We ran r2SCAN+rVV10 on C10H22Br2N4O2 (P-1, no. 2) and found that its average volume per atom is 8.8 Å³/atom. In experiments on it, the volume is 9.05 Å³/atom (112 K, diffraction).

When AlNi12P3 (P4/mmm, no. 123) (-0.8% isotropic strain within the (100) plane) is calculated with HISS, the average volume per atom is 10.1 Å³/atom.

When F11Ni6O (Amm2, no. 38) is calculated with r2SCAN+U, the average volume per atom is 11.1 Å³/atom.

We ran r2SCAN+U on CoO8W2Y (P2, no. 3) and found that its average volume per atom is 11.9 Å³/atom.

We ran r²SCAN on BaCu4O6Pb (C2/m, no. 12) and found that its average volume per atom is 14.3 Å³/atom.

We ran HSE on AlB2-type holmium diboride and found that its average volume per atom is 11.8 Å³/atom. In the lab, it shows a volume of 11.85 Å³/atom (diffraction).

We ran r²SCAN on Au2CaGa2Zn2 (R-3m, no. 166) and found that its average volume per atom is 19.2 Å³/atom.

We ran r²SCAN on InNiSr (Pnma, no. 62) and found that its average volume per atom is 23.2 Å³/atom.

We ran MACE-MPA-0 (machine-learned potential) on MgPb2Se3 (Immm, no. 71) (+3% isotropic strain within the (001) plane) and found that its average volume per atom is 28.2 Å³/atom.

When dimolybdenum carbide (P-31m, no. 162) is calculated with r²SCAN, the average volume per atom is 12.4 Å³/atom.

We ran r²SCAN on Ba8In2Sn (C2/m, no. 12) and found that its average volume per atom is 46.9 Å³/atom.

We ran PET-OMat-S+D3(BJ) (machine-learned potential) on BiGeI6K (P312, no. 149) and found that its average volume per atom is 43.0 Å³/atom.